First-principles data

| Compound | Symmetry | Case | lab value | Functional | Remark | Result |
|---|---|---|---|---|---|---|
| SrAg2Ga | Pnma | - | - | DFT-r2SCAN | - | formation energy -0.30 eV/atom |
| ZnYLa2S5 | #36 | - | - | DFT-r2SCAN | - | volume 22.5 Å³/atom |
| Th2S3-type titanium(III) oxide | - | - | bulk modulus 296 GPa (powder, synchrotron X-ray diffraction in a diamond anvil cell) | DFT-r2SCAN | - | bulk modulus 258 GPa |
| InCd2KTe4 | #121 | - | - | DFT (LDA) | doubtful: it includes the strain energy of another functional's geometry | formation energy -0.39 eV/atom |
| Ca2Y2Au3 | R-3m | - | - | DFT-r2SCAN | - | permittivity at 633 nm (ε1) -9.6; permittivity at 633 nm (ε2) 7.5 |
| SrBaSe4Te2 | #81 | SL with (m, n) = (1, 1) | - | MACE-MPA-0 (machine-learned potential) | - | volume 30.1 Å³/atom |
| potassium tetrabromogallate (KGaBr4) | #161 | - | - | r²SCAN+rVV10 | - | bulk over shear modulus 3.49; longitudinal sound speed 2.08 km/s; transverse sound speed 0.95 km/s; mean sound speed 1.07 km/s; Debye temperature 99 K; minimum lattice thermal conductivity 0.21 W/(m K) |
| amorphous Co–Ta–B (59 at.% Co, 11 at.% Ta and 30 at.% B) | - | - | - | DFT-r2SCAN | a learned potential made the glass | density 9.796 g/cm³; formation energy -0.089 eV/atom |
| HfSeTe | #164 | - | - | optB88-vdW | - | lowest optical phonon at the zone centre (negative if imaginary) 21.71 cm⁻¹ |
| NiTe2 | P63/mmc | - | - | HSE12s | doubtful: it includes the strain energy of another functional's geometry | energy relative to the R-3m structure 101.2 meV/atom |
| IrNiLa | #12 | - | - | DFT-r2SCAN | - | states at the Fermi level per eV per atom of its element (La 5d) 0.37; states at the Fermi level per eV per atom of its element (La 4f) 0.041; states at the Fermi level per eV per atom of its element (Ni 3d) 0.30; states at the Fermi level per eV per atom of its element (Ir 5d) 0.42 |
| ordered Cs2.5Na0.5Bi | #194 | - | - | r²SCAN+rVV10 | - | energy above hull 48 meV/atom; cohesive energy 1.75 eV/atom; density 4.16 g/cm³; formation energy with spin-orbit coupling -0.489 eV/atom |
| NbYCa2O6 | #14 | - | - | r²SCAN with HSE06's edges | - | Schottky barrier for electrons against Al(001) by r2SCAN with HSE06's edges 1.27 eV; Schottky barrier for holes against Al(001) by r2SCAN with HSE06's edges 3.77 eV |
| In0.1875Ga0.8125Sb/Al0.625Ga0.375Sb on GaSb(110) | - | - | - | HSE06 with spin–orbit coupling | - | electron barrier from the first layer into the second 0.470 eV; hole barrier from the first layer into the second 0.340 eV; calculated first layer's gap 0.452 eV; calculated second layer's gap 1.261 eV |
| hexagonal La2O3 | P-3m1 | F on O's site next to Sr on La's site | - | DFT-HSE06 | - | net spin moment (charge +1) 1 μB; net spin moment (charge 0) 0 μB; net spin moment (charge -2) 0 μB |
| In2IrLi | #225 | - | - | DFT-r2SCAN | - | permittivity at 633 nm (ε1) -1.2; permittivity at 633 nm (ε2) 7.7 |
| antifluorite sodium sulfide | - | nitrogen-for-sulfur substitution, in the growth limit that most favours this defect | - | r²SCAN with HSE06 band edges | - | formation energy with Fermi level in mid gap 2.42 eV |
| NiPt2Co3Fe2 | #38 | - | - | PET-OMat-S (machine-learned potential) | - | bulk modulus 192 GPa |
| NiPtCo5Fe7 | #99 | under 10 GPa pressure | - | OFR2 | - | density of states within about 0.4 eV of the Fermi level 0.809 states/eV per atom; spin polarisation near the Fermi level -64.61 %; largest spin moment on one atom 2.896 μB |
| Li2Ti3O7 | P21/m | - | - | DFT-r2SCAN | - | nearest neighbours (Ti–O) 1.75 Å; nearest neighbours (Li–O) 1.95 Å |
| cubic potassium metaantimonate | - | - | - | DFT-r2SCAN | - | field gradient Vzz (Sb) 5.57 ×10²¹ V/m²; field gradient's asymmetry (Sb) 0.74; quadrupole coupling size (Sb) 73.1 MHz; highest NQR line (Sb) 20.2 MHz |
| SrB2S4 | #9 | - | - | DFT-r2SCAN | - | elastic constant (C46) -1.8 GPa |
| GaCoS | #31 | - | - | DFT-PBEsol | without LO-TO splitting | highest zone-center phonon frequency 432 cm-1 |
| Al5Nb | #38 | - | - | DFT (LDA) | - | calculated band gap 0.00 eV |
| CuMoTiZr | #216 | - | - | DFT-r2SCAN | - | colour CIELAB (L*) 80; colour CIELAB (a*) 5; colour CIELAB (b*) 2; colour CIELAB (C*) 6 |
| Al2Zn2Sm | #139 | - | - | DFT-r2SCAN | - | elastic constant (C11) 154 GPa; elastic constant (C12) 41.9 GPa; elastic constant (C13) 65.9 GPa; elastic constant (C33) 136 GPa; elastic constant (C44) 70.8 GPa; elastic constant (C66) 64.0 GPa |
| amorphous Co53Fe27Zr14Si6 | - | - | - | DFT-r2SCAN | a learned potential made the glass; some cells are partly ordered | density 7.90 g/cm³ |
| OsMg2LiH7 | #194 | - | - | r²SCAN shifted to the HSE06 gap | - | refractive index at 589 nm (across c) 2.07; refractive index at 589 nm (along c) 1.96 |
| TiNbMoCo | F-43m | - | - | DFT-r2SCAN | - | largest spin moment within a sphere 1.26 μB |
| MgSr2RaSi2O8 | #164 | - | - | DFT-r2SCAN | - | field gradient Vzz (Mg) -0.035 ×10²¹ V/m²; field gradient's asymmetry (Mg) 0.00; quadrupole coupling size (Mg) 0.168 MHz; highest NQR line (Mg) 0.050 MHz; field gradient Vzz (Si) -2.60 ×10²¹ V/m²; field gradient's asymmetry (Si) 0.00 |
| ZnAuPdTi | #216 | - | - | DFT-r2SCAN | - | shear modulus 27.8 GPa; Young's modulus 78.9 GPa; Poisson ratio 0.42; density 11.2 g/cm³; hydrostatic bulk modulus 160 GPa; universal anisotropy index 7.1 |
| C9H11MnN9O2 | #15 | - | - | r²SCAN+rVV10 | - | bulk modulus 18 GPa |